Simulation summary

LaIn2Sn in P4/mmm (on the lattice of LaSnPb2) was studied in PET-MAD-S 1.6 (machine-learned potential), where its elastic stiffness constant C44 equals 17.34 GPa, its Voigt-Reuss-Hill Poisson ratio ν_VRH equals 0.264, its aggregate compressional wave velocity VP equals 2.844 km/s, its transverse sound velocity vt of the polycrystalline aggregate equals 1.611 km/s and its θD^el equals 173.1 K. Within PET-OMAD-S (machine-learned potential), hcp Re in P63/mmc is found to have an elastic stiffness constant C44 of 132.6 GPa, a Voigt-Reuss-Hill Poisson ratio ν_VRH of 0.325, an aggregate compressional wave velocity VP of 4.881 km/s, a transverse sound velocity vt of the polycrystalline aggregate of 2.485 km/s and a θD^el of 339.5 K. In experiments on Re (P63/mmc), the C44 is 162.5 GPa (single crystal, 300 K), the Poisson's ratio is 0.26 (hexagonal, polycrystal, derived from measured elastic moduli), the longitudinal speed of sound is 5.36 km/s (298 K), the transverse speed of sound is 2.89 km/s (polycrystal) and the Debye temperature is 430 K (hcp). Within PET-OMAD-S (machine-learned potential), AlB2-type NbB2 is found to have an elastic stiffness constant C44 of 219.6 GPa, a Voigt-Reuss-Hill Poisson ratio ν_VRH of 0.207, an aggregate compressional wave velocity VP of 8.462 km/s, a transverse sound velocity vt of the polycrystalline aggregate of 5.145 km/s and a θD^el of 810.2 K. Measurements on NbB2 (P6/mmm) find a Debye temperature of 846 K (polycrystal, calorimetric, low-temperature specific heat). Within PET-OMAD-S (machine-learned potential), θ-Al2Cu in I4/mcm is found to have an elastic stiffness constant C44 of 29.26 GPa, a Voigt-Reuss-Hill Poisson ratio ν_VRH of 0.344, an aggregate compressional wave velocity VP of 5.744 km/s, a transverse sound velocity vt of the polycrystalline aggregate of 2.802 km/s and a θD^el of 384.7 K. In the lab, it shows a Poisson's ratio of 0.34 and a Debye temperature of 402 K (single crystal, from elastic constants, pulse-echo-overlap elastic constants at 4.2 K). YScInN3 in P3m1 was studied in PET-MAD-S 1.6 (machine-learned potential), where its elastic stiffness constant C44 equals 88.01 GPa, its Voigt-Reuss-Hill Poisson ratio ν_VRH equals 0.247, its aggregate compressional wave velocity VP equals 7.072 km/s, its transverse sound velocity vt of the polycrystalline aggregate equals 4.100 km/s and its θD^el equals 578.9 K. AlMo3 in P4/mmm was studied in EAM (force field) (remark: doubtful: it relaxed to a cell whose proportions differ from the given one's by over 8%), where its elastic stiffness constant C44 equals 77.89 GPa, its Voigt-Reuss-Hill Poisson ratio ν_VRH equals 0.303, its aggregate compressional wave velocity VP equals 5.880 km/s, its transverse sound velocity vt of the polycrystalline aggregate equals 3.127 km/s and its θD^el equals 413.0 K. Within PET-MAD-S 1.6 (machine-learned potential), AlB2As3 in I-4m2 is found to have an elastic stiffness constant C44 of 94.92 GPa, a Voigt-Reuss-Hill Poisson ratio ν_VRH of 0.190, an empirical-model Hv of 11.66 GPa, an aggregate compressional wave velocity VP of 6.640 km/s, a transverse sound velocity vt of the polycrystalline aggregate of 4.108 km/s and a θD^el of 529.5 K. Within MACE-MPA-0 (machine-learned potential), Hf2RuC in P63/mmc is found to have an elastic stiffness constant C44 of 51.74 GPa, a Voigt-Reuss-Hill Poisson ratio ν_VRH of 0.305, an aggregate compressional wave velocity VP of 4.522 km/s, a transverse sound velocity vt of the polycrystalline aggregate of 2.395 km/s and a θD^el of 321.9 K.